With r2SCAN, we obtain for cubic potassium hafnium fluoride [Fm-3m, cubic] a K 3p orbital occupancy per atom of 6.0, a mean energy of the filled potassium 3p states measured from the valence band edge of -9.41 eV, a Hf 5d orbital occupancy per atom of 1.5, a mean energy of the filled hafnium 5d states measured from the valence band edge of -1.91 eV, a F 2p orbital occupancy per atom of 5.6 and a mean energy of the filled fluorine 2p states measured from the valence band edge of -0.90 eV.
With r2SCAN, we obtain for the (010) face of monoclinic Sr2Bi2O2Se3 [C2/m, monoclinic] (4.1 Å film) a calculated lowest direct bandgap of 2.617 eV.
With r2SCAN and r2SCAN+rVV10, we obtain for AgGaGeSe4 [I-4] (remark: signs depend on the cell's orientation) an electro-optic coefficient r41 of -5.27 pm/V, an electro-optic coefficient r63 of -4.24 pm/V, an electro-optic coefficient r51 of 1.48 pm/V and an electro-optic coefficient r13 of 1.29 pm/V.
With r2SCAN+rVV10, we obtain for P4/mcc NbTe4(100) on P2/c YTaO4(11-1) a minimum atom–atom distance between film and substrate of 3.01 Å and an interface dipole Δ of -0.13 eV.
With r2SCAN, we obtain for a film of NbO on AlN(000-1) an interfacial energy σ of 0.12 J/m².
Calculations on trigonal La2WO5(O2) [P3, trigonal] with PET-MAD, harmonic, on a structure that the potential relaxed and DFT didn't yield a lowest Γ-point optical phonon frequency from a machine-learned potential (negative if imaginary) of 58 cm^-1, a highest Γ-point phonon frequency without LO-TO splitting (machine-learning potential) of 900 cm^-1, a lowest cell-doubling zone-boundary phonon frequency (MLIP, imaginary modes shown as negative) of 12 cm^-1, a wavenumber of the largest imaginary mode from a machine-learned force field (written as negative, 0 if absent) of 0 cm^-1, a maximum phonon frequency (machine-learning potential) of 904 cm^-1 and a mean phonon frequency ⟨ω⟩ (MLIP) of 339 cm^-1.
With MS0, we obtain for a tungsten substitutional on antimony in monoclinic Y4SbAsSe2 [P2/m, monoclinic] (1 in 4) (remark: doubtful: it includes the strain energy of another functional's geometry) a substitutional energy of 5.90 eV.
With LDA, we obtain for rhombohedral La2N [R-3m, rhombohedral] an E_form of -1.04 eV atom⁻¹.
Calculations on orthorhombic TbCrSe3 [Pnma, orthorhombic] with r2SCAN+rVV10 (remark: 4f levels left out) yield a calculated E_gap of 0.43 eV.
Calculations on a lead substitutional on germanium (site 9 of 13) in rhombohedral Ge13Si3 [R3m, rhombohedral] (1 in 39) with LDA (remark: doubtful: it includes the strain energy of another functional's geometry) yield a substitutional energy of 0.82 eV.
With r2SCAN+rVV10, we obtain for monoclinic C7H8BrNO2 [P21/c, monoclinic] a valence-band separation Ev1 − Ev2 of 0.00 eV.
Calculations on NdOBr(001) with an Ag(100) overlayer with r2SCAN+rVV10 with HSE06 band edges (remark: this method failed a lab check: a barrier's change between two metals on one substrate; 4f levels left out) yield an n-type Schottky barrier height of 1.44 eV and a p-type Schottky barrier height of 4.05 eV.
Calculations on monoclinic Sr8AgGa2 [Cm, monoclinic] with r2SCAN yield a μ_Ga of -0.07 μB.
With r2SCAN+U, we obtain for rhombohedral Ra3Fe2O8 [R-3m, rhombohedral] a formation energy relative to the convex hull of 99 meV per atom, a ρ_calc of 7.04 g/cm³ and a formation energy with SOC of -2.013 eV atom⁻¹.
Calculations on FeTiO3 [Cmcm] with r2SCAN+U yield a Vzz(Fe) of 16.2 ×10²¹ V/m², an iron electric field gradient (EFG) asymmetry parameter of 0.15, a Vzz(Ti) of -0.97 ×10²¹ V/m², a titanium electric field gradient (EFG) asymmetry parameter of 0.83, a size of the Ti NMR quadrupolar coupling CQ of 5.77 MHz and a frequency of the uppermost Ti NQR line of 1.14 MHz.
Calculations on triclinic WRh3Pt [P-1, triclinic] with r2SCAN yield a ρλ along the worst axis of 12.7 ×10⁻¹⁶ Ω m².
With r2SCAN with HSE06 band edges, we obtain for a cobalt substitutional on calcium in tetragonal CaAu2O4 [I41/a, tetragonal] (in equilibrium with the phases into which the crystal would decompose) a formation energy with the Fermi level at midgap of 2.86 eV.
With r2SCAN+rVV10, we obtain for a-HfLaAlOxNy (Hf:La:Al = 50:39:11, O:N = 87:13) (remark: a learned potential made the glass) a density d of 7.62 g/cm³.
Calculations on triclinic AlAsSSe3 [P1, triclinic] (-0.8% uniaxial strain along [010]) with r2SCAN yield a strain energy of 0.095 meV per atom and a uniaxial stress σ (positive in tension) of -0.145 GPa.
With HSE12, we obtain for a 2D sheet of monoclinic InRhF6 [C2/m, monoclinic] (1 layer) a valence band maximum below the vacuum level of 9.45 eV.
Calculations on Bi2O3 [P1] with r2SCAN yield a valence-band separation Ev1 − Ev2 of 0.11 eV.
Calculations on orthorhombic Sc2Si [Cmcm, orthorhombic] (on the lattice of Y2Si) with LDA yield a DOS within ~0.2 eV of EF of 0.988 states/eV per atom.
With EV93, we obtain for tetragonal magnesium germanium diphosphide [P-4m2, tetragonal] a calculated E_gap of 0.74 eV. When MgGeP2 (sphalerite, F-43m) is measured, the band gap is 2.0 eV.
With PET-OMAD-S (machine-learned potential), we obtain for chalcopyrite magnesium silicon diphosphide (remark: without LO-TO splitting) a highest Γ-point phonon frequency of 477 cm^-1.
Calculations on an antimony substitutional next to an arsenic substitutional in diamond-cubic germanium [Fd-3m, cubic] with r2SCAN yield a relative energy of the most stable configuration found at 4.01 Å separation (q = +2, closest pair set to zero) of -0.18 eV, a relative energy of the most stable configuration found at 4.71 Å separation (q = +2, closest pair set to zero) of -0.21 eV and a relative energy of the most stable configuration found at 5.68 Å separation (q = +2, closest pair set to zero) of -0.24 eV.
With the RPA on formation and cohesion (on r2SCAN's orbitals), we obtain for corundum-type Mg4Nb2O9 an atomisation energy per atom within the random phase approximation (RPA) of 5.75 eV atom⁻¹ and a RPA formation energy of -2.98 eV atom⁻¹. Experimentally, it has a formation enthalpy of -4424 kJ/mol (powder, DSC heat of reaction of MgO with Nb2O5).
Calculations on hexagonal Sc2Fe3Si [P63/mmc, hexagonal] with r2SCAN yield a d ln M/d ln V of 1.11 and a bulk modulus −V(∂P/∂V) of 125 GPa.
Calculations on tetragonal HfCuSi2 [P4/nmm, tetragonal] (+2.4% biaxial strain in the (001) plane) with PBEsol (remark: without LO-TO splitting) yield a highest Γ-point phonon frequency of 346 cm^-1.
Calculations on tetragonal MnHgC4N4S4 [I-4, tetragonal] with r2SCAN yield a calculated largest Eg near the Fermi energy of 2.285 eV and a calculated E_gap (HOMO-LUMO) of 2.285 eV.
Calculations on n-type carriers in tetragonal AgGaAl4S8 [P-42m, tetragonal] with r2SCAN with spin–orbit coupling yield a peak relaxation-time-normalized power factor at 300 K of 10 ×10¹⁰ W/(m K² s), a peak relaxation-time-normalized power factor at 600 K of 29 ×10¹⁰ W/(m K² s) and a peak relaxation-time-normalized power factor at 900 K of 48 ×10¹⁰ W/(m K² s).
Calculations on triclinic Hf11N12 [P-1, triclinic] with r2SCAN yield a calculated E_gap of 0.00 eV.
With HSE06, we obtain for rhombohedral BaCa2Sc4O9 [R-3m, rhombohedral] a calculated E_gap of 3.78 eV.